r²SCAN predicts that Au4GeMg5 [P4/mmm, tetragonal] has an interband contribution to ε_2 at 0.5 eV of 68, an interband contribution to ε_2 at 0.75 eV of 59, an interband contribution to ε_2 at 1 eV of 31, an interband contribution to ε_2 at 1.25 eV of 30, an interband contribution to ε_2 at 1.5 eV of 25 and an interband contribution to ε_2 at 2 eV of 9.7.
r2SCAN+rVV10 gives P42/mnm RuO2(110) on P-4m2 HgCdTe2(001) [zincblende (100)] a shortest interfacial contact distance of 1.99 Å and an interface dipole potential step ΔV of 1.42 eV.
DD-RSH-CAM with spin-orbit coupling gives HgSe3Zn2 [Cc, monoclinic] a theoretical energy band gap of 1.70 eV.
r²SCAN gives Li8O6Sc [R-3, rhombohedral] a shortest Li–O distance of 1.87 Å and a shortest Sc–O distance of 2.12 Å.
PET-MAD-S 1.6 (machine-learned potential) predicts that BaCd3Te4 [Cmmm, orthorhombic] (remark: without LO-TO splitting) has an ω_max(Γ) of 145 1/cm.
r2SCAN with HSE06 band edges predicts that interstitial H in Pb4ZrTi3O12 [I4mm] (in the growth that favours it most) has a defect formation energy E^f for a mid-gap Fermi level of 0.82 eV.
r²SCAN gives Au2GeSb [Pmmn, orthorhombic] a density of states at the Fermi level of 0.40 per eV per atom.
r2SCAN+rVV10 gives amorphous Ti63Al20La17 oxide (remark: a learned potential made the glass) a mean Born effective charge of aluminum of 3.18 e, a mean Born effective charge of lanthanum of 4.44 e, a mean Born effective charge of oxygen of -2.45 e and a mean Born effective charge of titanium of 4.88 e.
r²SCAN gives TlYNbO2 [P1] a volume per atom of 18.2 Å³ per atom.
r²SCAN predicts that AlRh4Si3 [R3, rhombohedral] has an optical reflectivity R at 450 nm of 47 %, an optical reflectivity R at 550 nm of 42 %, an optical reflectivity R at 633 nm of 40 % and an optical reflectivity R at 650 nm of 40 %.
Boltzmann equation in r2SCAN predicts that NaScGe2O6 [C2/c] has a proportion of κ_L due to wave-like phonon tunnelling at 300 K (Boltzmann equation, r2SCAN) of 20.04 %, a ratio of κ_L in the most conductive direction to that in the least conductive at 300 K (Boltzmann transport, r²SCAN) of 1.60, a lattice thermal conductivity along the least conductive direction at 300 K (BTE, r2SCAN) of 2.50 W/(m·K), a mean fractional phonon linewidth at T = 300 K from r²SCAN Boltzmann transport calculations of 3.52 % and a r2SCAN direction-averaged lattice thermal conductivity κ_L at 300 K of 3.06 W/(m·K).
r2SCAN+rVV10 predicts that In2O3 [R-3m, rhombohedral] has a net spin moment of 0.00 μB/atom.
HSEsol gives a (110) thin film of MnMoV2 (about 8 Å thick, with Hf for the outermost Mn) a theoretical energy band gap of 0.00 eV.
r2SCAN+rVV10 predicts that Ba3S5Si [Pnma, orthorhombic] has an elastic constant C44 of 24.5 GPa, an elastic constant C55 of 22.3 GPa and an elastic constant C66 of 23.6 GPa.
a dielectric-dependent hybrid + SOC gives the BiScO3/La0.5Y0.5LuO3 heterojunction on a (001) BiScO3 substrate (remark: this method failed a lab check: barrier for electrons) a conduction-band edge of La0.5Y0.5LuO3 above that of BiScO3 of 2.552 eV.
r²SCAN predicts that NPdTi2V [P4/mmm, tetragonal] has a zz component of the Ti electric-field-gradient tensor in its principal axis system of -7.43 ×10²¹ V/m², an electric field gradient asymmetry η at the titanium nucleus of 0.11, a magnitude of e²qQ/h at the Ti site of 44.3 MHz, a highest nuclear quadrupole resonance frequency of titanium of 9.49 MHz, a zz component of the V electric-field-gradient tensor in its principal axis system of -8.58 ×10²¹ V/m² and an electric field gradient asymmetry η at the vanadium nucleus of 0.00.
HSE gives Cs2CeCu3F12 [R-3m] a theoretical energy band gap of 3.25 eV.
r²SCAN predicts that the (100) surface of Pb4CdS3Se2 [I4mm] (8.4 Å film) has an avg. NN distance r_NN of 2.731 Å, a film thickness (nucleus to nucleus) of 7.786 Å and a min. internuclear distance of 2.514 Å.
r²SCAN gives LaSb2O6 [P-31m] a 5p orbital population per Sb atom (occupied states) of 1.1, an antimony 5p band centre (filled states only, Fermi level at zero) of -7.89 eV, a 2p orbital population per O atom (occupied states) of 4.9 and an oxygen 2p band centre (filled states only, Fermi level at zero) of -5.89 eV.
r2SCAN+rVV10 shifted to the HSE06 gap gives C12H10CoN8 [P-1, triclinic] a zero-frequency electronic refractive index of 1.93, a high-frequency dielectric constant of 3.73, a refractive index at 589 nm of 2.02, a static electronic birefringence of 0.625, a birefringence at 589 nm of 0.739 and an Abbe number V_d of 13.
r²SCAN predicts that a palladium-on-copper substitution (PdCu) in AsCuZr4 [P4/mcc, tetragonal] (1 in 4) has a cell parameter a of 6.571 Å, a lattice parameter c of 5.466 Å, a mean dopant-site bond length (CN = 10) of 2.820 Å and a change in cell volume per atom of 0.706 %.
r2SCAN+U, at the ground state's structure gives Li2O4SiSr [I-42m, tetragonal] an estimated depth of the Ce³⁺ 5d level below the conduction band edge of 1.56 eV.
r2SCAN+rVV10 gives ScSe3Y [Pnma, orthorhombic] a mass density of 5.14 g/cm³, an E_hull (compound itself excluded from the hull) of 6 meV/atom and a cohesive energy (E_coh) of 5.41 eV atom⁻¹.
PET-MAD-S 1.6 (machine-learned potential) predicts that Zr3AlC [Pm-3m] has a lowest ω_opt(Γ) (< 0 if imaginary) of 182.4 1/cm.
revPBE+D3 gives hcp Sc [P63/mmc] a Sc spin magnetic moment m_s of 0.00 Bohr magnetons.
r2SCAN+rVV10 gives C12H8N2O4Pd [P2_1/c, monoclinic] an effective electron mass at 2° to the a* axis of 1.4 m_0, a m_e* (2° from [001]) of 4.7 m_0 and a m_e* along b of 4.9 m_0.
r²SCAN predicts that CaFe4P12 [Im-3] has a density of states at the Fermi level of 0.43 per eV per atom.
r2SCAN+rVV10 with HSE06 band edges gives cubic NdS (100)/cubic CdSe (100) (remark: this method failed a lab check: a barrier's change between two metals on one substrate; 4f levels left out) an n-type Schottky barrier of -0.47 eV and a p-type Schottky barrier of 1.86 eV.
r²SCAN predicts that Y2IrAgAl4 [Amm2] has an yttrium 4d density of states at the Fermi energy per eV per yttrium atom of 0.60, an iridium 5d density of states at the Fermi energy per eV per iridium atom of 0.32, a silver 4d density of states at the Fermi energy per eV per silver atom of 0.042 and an aluminum 3p density of states at the Fermi energy per eV per aluminum atom of 0.25.
In experiments on BN (P63/mmc), the volume is 9.04 Å³/atom (diffraction). r2SCAN+rVV10 gives BN [P6_3/mmc, hexagonal] a volume per atom of 9.5 Å³ per atom.
mBEEF gives C3NbTa2W3 [P3m1, trigonal] a theoretical energy band gap of 0.00 eV.
r²SCAN gives GaIrMn2 [P4/mmm, tetragonal] an optical reflectivity R at 450 nm of 50 %, an optical reflectivity R at 550 nm of 52 %, an optical reflectivity R at 633 nm of 53 % and an optical reflectivity R at 650 nm of 54 %.